Simulation summary

| compound | symmetry | case | theory | remark | result | measured |
|---|---|---|---|---|---|---|
| SrPtO<sub>3</sub> | P6<sub>3</sub>mc, hexagonal | - | r2SCAN meta-GGA | - | crystal density 7.57 g/cm^3 | - |
| rutile zinc fluoride | - | Cu<sub>i</sub> | HSE06 hybrid DFT | - | (+/2+) CTL above the VBM 3.15 eV; (+/2+) CTL below the CBM 3.01 eV | - |
| Na3AlH6 | Fm-3m | - | r2SCAN meta-GGA | - | mean atomic volume 11.3 Å3/atom | Na3AlH6 (P21/c): volume = 10.59 Å³/atom (diffraction) |
| Zr<sub>2</sub>At<sub>3</sub>Cl<sub>3</sub> | Amm2, orthorhombic | - | r2SCAN+rVV10 shifted to the HSE06 gap | - | static refractive index n(0) 3.20; high-frequency dielectric constant 10.3; static electronic birefringence 2.383; birefringence at a wavelength of 589 nm 1.792; direct absorption onset at α = 1 μm⁻¹ 0.81 eV; theoretical energy difference ΔE (absorption onset minus band gap) 0.09 eV | - |
| NbMo<sub>4</sub> | C2/m, monoclinic | - | r2SCAN meta-GGA | - | elastic stiffness constant C<sub>11</sub> 386 GPa; elastic stiffness constant C<sub>12</sub> 181 GPa; elastic stiffness constant C<sub>13</sub> 195 GPa; elastic stiffness constant C<sub>22</sub> 393 GPa; elastic stiffness constant C<sub>23</sub> 186 GPa; elastic stiffness constant C<sub>33</sub> 370 GPa | - |
| K<sub>0.5</sub>Ag<sub>0.5</sub>Ta<sub>0.5</sub>Nb<sub>0.5</sub>O<sub>3</sub>/Ba<sub>0.5</sub>Pb<sub>0.5</sub>TiO<sub>3</sub> heterostructure on SrTiO<sub>3</sub>(001) | - | - | a dielectric-dependent hybrid+SOC | this method failed a lab check: barrier for electrons | band offset CBM(Ba<sub>0.5</sub>Pb<sub>0.5</sub>TiO<sub>3</sub>) − CBM(K<sub>0.5</sub>Ag<sub>0.5</sub>Ta<sub>0.5</sub>Nb<sub>0.5</sub>O<sub>3</sub>) 0.138 eV | - |
| monoclinic La<sub>2</sub>SiO<sub>5</sub> (100)/tetragonal AgTcO<sub>4</sub> (112) | - | - | r2SCAN+rVV10 | - | work of separation (WoS) 0.940 J/m2; shortest nearest-neighbour distance across the interface 2.32 Å; interfacial dipole energy -2.26 eV | - |
| melt-quenched amorphous Sb<sub>55</sub>Te<sub>35</sub>Se<sub>10</sub> | - | - | r2SCAN+rVV10 | a learned potential made the glass; this method failed its lab check; its conductivities tend to be low | k<sub>AF</sub> (T = 600 K) 0.164 W/(m·K) | - |
| β-NaFeO2-type magnesium silicon nitride | - | uniaxial [100] strain of +2.4%, laterally clamped | MACE-MPA-0 (machine-learned potential) | - | energy difference ΔE with respect to the unstrained lattice 5.553 meV/atom; σ<sub>uniaxial</sub> (tensile > 0) 6.750 GPa | - |
| monoclinic KTi2F7 | #10 | - | r2SCAN+U and HSE06 | - | highest polar LO phonon frequency 662 cm⁻¹ | - |
| YAlC | Cmcm, orthorhombic | - | HSE06+SOC | - | 300 K thermoelectric power (TEP) without doping -9 uV/K; 600 K thermoelectric power (TEP) without doping -15 uV/K; 900 K thermoelectric power (TEP) without doping -17 uV/K | - |
| Ga<sub>5</sub>As<sub>3</sub>S<sub>3</sub> | Pmm2, orthorhombic | - | r2SCAN+SOC | - | intrinsic electrical conductivity in the a direction divided by the relaxation time at 900 K 0.0031 ×10¹⁸ per Ω m s; ratio of b-axis electrical conductivity to relaxation time at 900 K without doping 0.00076 ×10¹⁸ per Ω m s; σ<sub>cc</sub>/τ at zero doping and T = 900 K 0.0012 ×10¹⁸ per Ω m s | - |
| Mg<sub>2</sub>Cr<sub>8</sub>Ir<sub>4</sub>Pd<sub>9</sub>Ag | P4/mmm, tetragonal | - | r2SCAN meta-GGA | - | shear modulus 84 GPa; Young's modulus E 216 GPa | - |
| KCaYCl6 | P-31c | - | r2SCAN+rVV10 | - | in-plane (ab) hole effective mass 16 m₀; hole effective mass along the c axis 2.2 m₀ | - |
| ZrBi<sub>2</sub> | Pnnm, orthorhombic | - | r2SCAN+rVV10 | - | n(Zr 4d) per atom summed over filled states 3.2; zirconium 4d band centre (filled states only, Fermi level at zero) -2.13 eV; n(Bi 6s) per atom summed over filled states 1.7; bismuth 6s band centre (filled states only, Fermi level at zero) -11.20 eV; n(Bi 6p) per atom summed over filled states 3.3; bismuth 6p band centre (filled states only, Fermi level at zero) -3.02 eV | - |
| ScSbS3 | Pnma | - | r2SCAN+rVV10 | - | heat of formation -1.22 eV per atom | - |
| β-gallium(II) sulfide | - | - | rev-vdW-DF2, Reuss's bound, as under hydrostatic pressure | - | B<sub>0</sub> 28 GPa | bulk modulus = 37 GPa |
| ScZrMnSi2 | C2/m | - | r2SCAN meta-GGA | - | logarithmic volume derivative of the magnetic moment 1.29; B 119 GPa | - |
| Ca2TiSnSi2O10 | P-1 | N on O's site, site 2i at 0.1 0.68 0.87, in the growth that favours it most | r2SCAN with HSE06 band edges | further charges may be stable | formation energy with the Fermi level at midgap 3.04 eV | - |
| CsBaAs | P-62m, hexagonal | - | SevenNet-0 (machine-learned potential) | - | mean atomic volume 41.6 Å3/atom | - |
| Na<sub>2</sub>Li<sub>2</sub>TiO<sub>4</sub> | C2/m, monoclinic | - | MACE-MPA-0 (machine-learned potential) | - | B<sub>0</sub> 70 GPa | - |
| TaMoO<sub>4</sub> | Cmmm, orthorhombic | - | r2SCAN+U | - | DOS effective mass m<sub>d</sub>* of the conduction band 1.1 m₀; N<sub>c</sub> at 300 K 3.1e+19 per cm³; separation between the lowest conduction band and the next one of the same spin 0.92 eV; m<sub>h</sub>* 2.2 m₀; valence-band density-of-states effective mass 3.9 m₀; effective density of states at the valence band edge at 300 K 2e+20 per cm³ | - |
| Na<sub>2</sub>SmBiSe<sub>4</sub> | P2/m, monoclinic | - | r2SCAN+rVV10 | - | zz component of the Bi electric-field-gradient tensor in its principal axis system 3.90 ×10²¹ V/m²; electric field gradient asymmetry η at the bismuth nucleus 0.28; magnitude of e²qQ/h at the Bi site 39.8 MHz; highest ν<sub>NQR</sub>(Bi) 6.58 MHz | - |
| BiCuO<sub>4</sub> | Cmmm, orthorhombic | (001) plane strained biaxially by -0.5% | HSE06 hybrid DFT | - | mean atomic volume 11.4 Å3/atom | - |
| Zn<sub>3</sub>BeS<sub>4</sub> | I-42m, tetragonal | T = 300 K | r2SCAN meta-GGA | - | median phonon mean free path for heat conduction 240 nm; median group velocity v<sub>g</sub> of the heat carriers 3.2 km/s; τ<sub>median</sub> of heat-conducting phonons 73 ps | - |
| orthorhombic C4H4AgN3O2 | Pca21 | - | r2SCAN+rVV10 | - | ΔE(VB1–VB2) 0.00 eV | - |
| orthorhombic antiperovskite Ca<sub>3</sub>AsN | - | positive charge carriers (holes) | HSE06+SOC | - | thermoelectric power at 600 K and a carrier density of 1e+18 cm⁻³ 542 uV/K; thermoelectric power at 600 K and a carrier density of 1e+19 cm⁻³ 348 uV/K; thermoelectric power at 600 K and a carrier density of 1e+20 cm⁻³ 177 uV/K; thermoelectric power at 600 K and a carrier density of 1e+21 cm⁻³ 65 uV/K | - |
| C<sub>12</sub>H<sub>16</sub>S<sub>2</sub> | Pc, monoclinic | - | HSE06 hybrid DFT | - | theoretical energy gap 4.60 eV | - |
| Sc4SeS3 | Cmmm | - | r2SCAN meta-GGA | - | heat of formation -2.04 eV per atom | - |
| RhPt<sub>3</sub>Bi<sub>4</sub> | P2/m, monoclinic | - | r2SCAN meta-GGA | - | unscreened Drude ħω_p 6.18 eV; minimum unscreened plasma energy over polarizations 5.67 eV; lowest-energy plasmon 13.57 eV; −ε<sub>1</sub>/ε<sub>2</sub> at 633 nm 0.76; fraction of incident sunlight absorbed by an opaque specimen 30 %; light transmittance τ<sub>v</sub> of a 10 nm layer 24 % | - |
| VPd<sub>2</sub>Cu | I4/mmm, tetragonal | - | PET-OMat-S (machine-learned potential) | - | mean atomic volume 13.9 Å3/atom | - |
| Cd<sub>3</sub>GeN | Pm-3m, cubic | - | DFT (PBEsol) | without LO-TO splitting | highest phonon wavenumber at q = 0 (without LO–TO splitting) 391 cm⁻¹ | - |